DFT results

Task: estimate the DFT-r2SCAN result for Ti3TaNi12 (space group P4/mmm, #123).
Answer: ε′(633 nm) 4.5 and imaginary dielectric function ε_2(633 nm) 59

Task: estimate the r²SCAN+rVV10 result for K3Pb2PaTe6 (space group C2/m, #12).
Answer: closest Pa–Te contact distance 3.02 Å, closest Pb–Te contact distance 3.24 Å and closest K–Te contact distance 3.45 Å

Task: estimate the r²SCAN with independent particles and HSE06's gap result for Sr6Y2Al4O15 (space group C2, #5).
Answer: reciprocal dispersive power 49.1

Q: What does DFT-r2SCAN give for scheelite calcium wolframate (at 300 K)?
A: The median free path ℓ of the phonons that carry heat is 12 nm, the median heat-carrier speed is 2.3 km s⁻¹ and the κ-weighted median phonon relaxation time is 5.2 ps.

Q: What does r²SCAN+rVV10 give for C11H7ClO3 (space group P-1, #2)?
A: The calculated E_gap is 2.6 eV.

Q: What does r²SCAN+rVV10 give for AgAu3S2 (space group R-3m)?
A: The elastic constant C11 is 53.0 GPa, the elastic constant C12 is 36.4 GPa, the elastic constant C13 is 63.4 GPa, the elastic constant C33 is 114 GPa, the elastic constant C44 is 11.9 GPa and the elastic constant C14 is -7.8 GPa.

Q: What does DFT (LDA) give for As5P3 (space group P3m1, #156) (remark: doubtful: it relaxed to a cell whose proportions differ from the given one's by over 8%)?
A: The average DOS within approximately ±0.4 eV of the Fermi level is 0.191 states/eV per atom and the Γ-point frequency of the computational cell's topmost phonon branch is 386.9 1/cm.

Q: What does r²SCAN+rVV10 give for amorphous tin zinc silicon gallium oxide (Zn/(Sn+Zn+Si+Ga) = 0.3, Si/(Sn+Zn+Si+Ga) = 0.24, Ga/(Sn+Zn+Si+Ga) = 0.15) (remark: a learned potential made the glass; this method failed its lab check; its conductivities tend to be low)?
A: The κ_AF at 600 K is 0.781 W m-1 K-1.

Task: estimate the r²SCAN+rVV10 result for Fm-3m NaCl(110) on Cmc21 HfGeTe4(010).
Answer: work per unit area to separate the interface into two free surfaces 0.23 J/m2, smallest cross-interface atomic separation 3.25 Å and interface dipole 0.09 eV

Q: What does DFT-r2SCAN give for Rh4P4Se3S (space group R3) (remark: doubtful)?
A: The conduction-band effective mass is 0.55 m0.

Q: What does r²SCAN+rVV10 with HSE06 band edges give for Nd on Sr's site in antiperovskite Sr3SnO (space group Pm-3m) (remark: 4f levels left out)?
A: The (1+/0) charge transition level above the VBM is 0.16 eV and the (1+/0) charge transition level below the CBM is 0.00 eV.

Task: estimate the DFT-HSE06 result for Pd3Ga (space group P63/mmc).
Answer: calculated E_gap 0.0 eV

Task: estimate the DFT-r2SCAN result for CaZrAs (space group I4/mmm).
Answer: unscreened Drude plasma frequency ħω_p 3.44 eV, minimum Drude plasma frequency over polarization directions 1.65 eV, lowest plasmon energy 15.31 eV, opaque-surface solar absorptance α_sol 53 %, fraction of daylight transmitted by a 10-nm-thick film 49 % and width of the hyperbolic frequency range 0.42 eV

Q: What does PET-MAD-S 1.6 (machine-learned potential) give for Nb6CuAsP (space group P-6) (-1.2% biaxial strain in the (0001) plane)?
A: The volume is 16 Å³/atom.

Q: What does PBEsol+DMFT give for cubic niobium-three-tin (-2% uniaxial strain along [111])?
A: The max. long-lived d moment (PM state) is 0.173 μB, the maximum instantaneous local moment of a d shell is 1.745 μB and the ratio of the quasiparticle effective mass to the band mass is 1.126.

Task: estimate the SevenNet-l3i5 (machine-learned potential) result for BaSr2Y4O9 (space group R3).
Answer: volume 17 Å³/atom

Q: What does DFT-HSE06 give for SnHfO3 (space group Pm-3m, #221)?
A: The calculated E_gap is 2.7 eV.

Task: estimate the DFT-r2SCAN result for TlLaW2O8 (space group C2/m, #12).
Answer: ΔE_hull 0.0 meV/atom, cohesive energy per atom 6.31 eV per atom, crystal density 7.91 g cm⁻³ and ΔH_f (incl. SOC) -2.564 eV per atom

Q: What does DFT-r2SCAN give for Ag2PdF6 (space group P-31m, #162)?
A: The ab-plane hole mass is 5.6 m0 and the c-axis hole effective mass is 3.2 m0.

Q: What does DFT-r2SCAN give for La2Am (space group R-3m, #166)?
A: The lightness in the CIE L*a*b* color space is 84, the colour parameter a* is -1, the b* is 1 and the CIELAB chroma is 1.

Q: What does DFT-HSE06 give for SiO2 (silicon(IV) oxide) (space group Cm, #8)?
A: The calculated lowest direct bandgap is 7.41 eV.
Experiment gives SiO2 (P42/mnm) an optical gap of 8.75 eV (single crystal, 290 K, optical absorption threshold).

Task: estimate the DFT-r2SCAN result for LiAlCl4 (lithium aluminium chloride) (space group P21/c, #14).
Answer: Li RMS displacement per axis at 0 K 0.116 Å, Al RMS displacement per axis at 0 K 0.060 Å and Cl RMS displacement per axis at 0 K 0.070 Å

Q: What does DFT-PBEsol give for Sr2OsBiO6 (space group R-3, #148)?
A: The average DOS within approximately ±0.2 eV of the Fermi level is 0.140 states/eV per atom, the spin polarization near E_F is 33.72 % and the highest spin magnetic moment among all atomic sites is 1.956 μB.

Task: estimate the DFT-r2SCAN result for Ra3Gd2MoO9 (space group P-3m1, #164).
Answer: saturation magnetic polarisation J_s 0.66 T

Q: What does DFT-r2SCAN give for Ba2BiScO6 (space group Fm-3m, #225)?
A: The E_f is -2.7 eV per atom.

Task: estimate the r²SCAN with HSE06 band edges result for C on P's site in RhSbP (space group P21/c) (in the growth that favours it most).
Answer: midgap formation energy 3.39 eV

Task: estimate the DFT (LDA) result for CaSr3S4 (space group P4/mmm) (-1.5% biaxial strain in the (100) plane).
Answer: strain energy 4.359 meV/atom and average in-plane normal stress (+ tensile, − compressive) -1.909 GPa

Task: estimate the DFT-r2SCAN result for Ca2AlGe2 (space group C2/m).
Answer: plasma energy 1.30 eV, rms Fermi velocity ⟨v_F²⟩^(1/2) 3.20 ×10⁵ m/s, ρ_0 × λ 102 ×10⁻¹⁶ Ω m², ħω_p,min 0.89 eV, maximum plasma frequency 1.75 eV and resistivity × MFP along the best axis 60.3 ×10⁻¹⁶ Ω m²

Task: estimate the DFT-PBEsol result for a H(i)^{0} center in Zr4NbN5 (space group R-3m, #166) (30-atom cell, from the pure elements).
Answer: E_f 1.3 eV

Q: What does DFT-r2SCAN give for Sr2Pd3CuGe4 (space group P-4m2, #115)?
A: The λ_ep is 0.68, the share of the total EPC constant due to the three lowest-frequency phonon branches is 33 %, the superconducting transition temperature is 2.4 K, the anisotropic superconducting transition temperature is 2.5 K, the critical temperature T_c estimated with McMillan's equation is 2.8 K and the Allen–Dynes T_c is 2.8 K.

Q: What does DFT-r2SCAN give for CsGaP2 (space group P21, #4)?
A: The E_f is -0.6 eV per atom.

Q: What does DFT-r2SCAN give for the 197Au Mössbauer spectrum of MnPdAuIn (space group F-43m, #216)?
A: The ΔE_Q(Au) is 0.00 mm/s.